First-principles data

| Crystal | Symmetry | System | Functional | Volume [Å³/atom] | observed |
|---|---|---|---|---|---|
| YCoP | P-6m2 | - | r2SCAN meta-GGA | 17 | - |
| BaCaCuGe | R3m | - | DFT (PBEsol) | 31 | - |
| Al1 Au1 O2 | I-42d, no. 122 | - | MACE-MPA-0 (machine-learned potential) | 13 | - |
| Co1 Ga2 Hf1 | Cmcm, no. 63 | +1% equibiaxial strain in (100) | r2SCAN meta-GGA | 15 | unstrained Co1 Ga2 Hf1 (I4mm): volume = 15.17 Å³/atom (diffraction) |
| As2 Ni1 S4 | P2<sub>1</sub>/c, no. 14 | - | HSE06+D3 | 21 | - |
| Au2 Pu1 Rb1 Sb2 | P-3m1, no. 164 | - | r2SCAN+rVV10 | 29 | - |
| S1 Se1 Sr6 Te4 | C2/m, no. 12 | - | PET-MAD-S 1.6 (machine-learned potential) | 34 | - |
| Fe1 P4 Si4 | P1, no. 1 | - | r2SCAN meta-GGA | 16 | - |